formula  space group  case  method  remark  result  experimental value
ZnCrPO5  P-1  neutral Zn vacancy, 32-atom cell, from the pure elements  r²SCAN  doubtful  energy of formation 3.3 eV  -
Ti9Zn2Al  P4/mmm  -  r²SCAN  -  product of resistivity and electron mean free path along the least favourable axis 16.3 ×10⁻¹⁶ Ω m²  -
Zn3Mg9Ca  No. 12  -  r²SCAN  -  electric field gradient Vzz at Ca -0.95 ×10²¹ V/m²; asymmetry parameter of the electric field gradient at Ca 0.27; magnitude of the Ca quadrupole coupling constant 0.934 MHz; highest-frequency Ca NQR line 0.199 MHz  -
GdN  No. 225  -  r²SCAN  -  cell volume per atom 15 Å3/atom  volume 15.62 Å³/atom (diffraction)
ZnCaCN  No. 129  -  PBEsol  -  minimum optical phonon frequency ω_min at the Γ point (imaginary modes negative) 111.1 cm-1  -
PuFeHgO6  No. 163  -  r2SCAN+U  -  absolute local spin moment on Fe including SOC 3.93 μ_B; absolute local spin moment on Pu including SOC 1.16 μ_B; total spin moment (SOC included) 5.94 μB per formula unit  -
IrCoF6  No. 148  -  r2SCAN+U shifted to the HSE06 gap  -  long-wavelength index of refraction 1.79; electronic contribution to the dielectric constant 3.19; index of refraction n for 589 nm light 2.03; birefringence in the long-wavelength limit 0.119; optical anisotropy Δn (589 nm) 0.178; direct-transition absorption onset at α = 1 × 10⁴ cm⁻¹ 2.00 eV  -
LiAgBr4  C2/c  -  r2SCAN+rVV10 shifted to the HSE06 gap  -  calculated optical absorption onset relative to Eg 0.23 eV; direct-transition absorption onset at α = 10 × 10⁴ cm⁻¹ 1.48 eV; photovoltaic efficiency limit of a 0.5 μm film from direct optical transitions 26.4 %  -
amorphous Hf89Al11 oxynitride with 5% N  -  -  r2SCAN+rVV10  a learned potential made the glass; this method failed its lab check; its conductivities tend to be low  AF thermal conductivity at 600 K 1.00 W/mK  -
Sb24BAs7S48  No. 8  -  r2SCAN+D4  -  ρ_calc 4.27 g/cm^3; formation energy with respect to competing phases 29 meV per atom  -
InP  No. 136  -  r²SCAN  -  ρ_calc 4.459 g/cm^3; avg. NN distance rNN 2.537 angstrom; cell length a 7.202 angstrom; lattice parameter c 4.187 angstrom; mean bond length at the In site for 4-fold coordination 2.562 angstrom  InP (zincblende, F-43m): density 4810 kg/m³ (298 K)
Cu3Sc2Si  No. 194  -  r²SCAN  -  average Sc Bader charge 1.50 e; average Cu Bader charge -0.72 e; average Si Bader charge -0.84 e  -
Ga2PbO5  No. 63  -  r²SCAN  -  electron effective mass mn* (density of states) 0.23 m0; conduction band effective density of states Nc at 300 K 2.8e+18 per cm³; energy of the next conduction band above the lowest one 1.70 eV; effective mass of a hole (m*h) 1.4 m0; density of states effective mass of holes 4.9 m0; Nv at 300 K 2.8e+20 per cm³  -
Hg2Au2ThRa5  No. 123  -  PBEsol  -  cell volume per atom 38 Å3/atom  -
HfSb2  Pnnm  (010) surface, 11.2 Å film  PBEsol  -  work function φ 4.9 eV  -
KH3FPO4  No. 14  free carriers (electrons)  HSE06+SOC  -  peak relaxation-time-normalized power factor at 300 K 3.0 ×10¹⁰ W/(m K² s); peak relaxation-time-normalized power factor at 600 K 8.5 ×10¹⁰ W/(m K² s); peak relaxation-time-normalized power factor at 900 K 16 ×10¹⁰ W/(m K² s)  -
Al3RuHf  No. 221  -  r²SCAN  -  number of electrons in occupied 5d states per Hf atom 3.2; occupied Hf 5d band center relative to the Fermi level -2.94 eV; number of electrons in occupied 4d states per Ru atom 7.6; occupied Ru 4d band center relative to the Fermi level -2.82 eV; number of electrons in occupied 3p states per Al atom 2.1; occupied Al 3p band center relative to the Fermi level -3.86 eV  -
RhSbS  No. 29  -  r²SCAN  -  Rh–S nearest-neighbor distance 2.45 angstrom; Sb–S nearest-neighbor distance 2.49 angstrom  -
corundum-type Mg4Ta2O9  P-3c1  interstitial Ta  r2SCAN with HSE06 band edges  further charges may be stable  (4+/3+) defect level above the top of the valence band 3.64 eV; (4+/3+) defect level below the bottom of the conduction band 2.31 eV; (3+/2+) defect level above the top of the valence band 4.03 eV; (3+/2+) defect level below the bottom of the conduction band 1.92 eV  -
Cu2BaLi2P2  No. 166  -  r²SCAN  -  electric field gradient Vzz at Li -0.01 ×10²¹ V/m²; electric field gradient Vzz at Ba -10.6 ×10²¹ V/m²; asymmetry parameter of the electric field gradient at Ba 0.00; magnitude of the Ba quadrupole coupling constant 60.8 MHz; highest-frequency Ba NQR line 30.4 MHz; electric field gradient Vzz at Cu 9.61 ×10²¹ V/m²  -
SnAl2Ga2  No. 139  -  r²SCAN  -  σ_abs/V for a small spherical nanoparticle in water at λ = 400–700 nm 4.6 μm²/μm³; σ_abs/V for a small spherical nanoparticle in water at λ = 700–1350 nm 1.7 μm²/μm³  -
Mo2ZnO4  No. 227  temperature: 600 K  r2SCAN+U  -  lattice thermal conductivity 12 W/mK; lattice thermal conductivity κ_pure of isotopically pure material 13 W/mK; phonon thermal conductivity κph in grains of size 100 nm 8.1 W/mK; lattice thermal diffusivity (D_lat) 3.9 mm²/s; heat capacity at constant volume (Cv) 3.21 MJ/(m³ K); heat-capacity-weighted mean anharmonic linewidth relative to frequency (%) 1.4  -
CuAl  C2/m  -  r²SCAN  -  median phonon energy weighted by contribution to the resistivity at 77 K 13 meV  -
C20H28N4NiO14  No. 2  -  r2SCAN+rVV10  -  Nv at 300 K 5.4e+20 per cm³; E(VB) − E(VB−1) in the spin channel of the valence-band maximum 0.10 eV; energy separation between the spin-up and spin-down valence-band maxima 0.05 eV  -
Ca2Pt4Ge3P  P-4m2  -  r²SCAN  -  width of the photon-energy range with hyperbolic dispersion 0.00 eV; interband ε2 averaged over 800–2500 nm 35  -
SnGaInO5  No. 10  free carriers (electrons)  r2SCAN+SOC  -  peak relaxation-time-normalized power factor at 300 K 2.1 ×10¹⁰ W/(m K² s); peak relaxation-time-normalized power factor at 600 K 5.7 ×10¹⁰ W/(m K² s); peak relaxation-time-normalized power factor at 900 K 10 ×10¹⁰ W/(m K² s)  -
glassy Si11Ga5Te84  -  -  r2SCAN+D3  a learned potential made the glass  energy of formation per atom 0.033 eV atom⁻¹  -
ZnAu6Ba2Si  No. 225  -  r²SCAN  -  real part ε1 of the complex permittivity for 633 nm light -1.8; ε2 at 633 nm 5.4  -
Y2InTaO7  Ama2  -  LDA  -  calculated minimum vertical band gap 3.268 eV  -
In3IrSc4  No. 123  -  r²SCAN  -  interband ε2 averaged over 800–2500 nm 28  -
Fe2ThSi2  No. 139  -  r²SCAN  -  number of electrons in occupied 6d states per Th atom 3.0; occupied Th 6d band center relative to the Fermi level -3.02 eV; number of electrons in occupied 5f states per Th atom 0.5; occupied Th 5f band center relative to the Fermi level -2.03 eV; number of electrons in occupied 3d states per Fe atom 6.8; occupied Fe 3d band center relative to the Fermi level -2.52 eV  -
InAl2Fe3Co6  No. 71  ε_[100] = -0.75%, uniaxial  PBEsol  -  cell length a 4.000 angstrom; unit-cell edge length b 5.778 angstrom; lattice parameter c 12.09 angstrom; ρ_calc 8.200 g/cm^3; avg. NN distance rNN 2.420 angstrom; shortest In nearest-neighbour distance 2.527 angstrom  -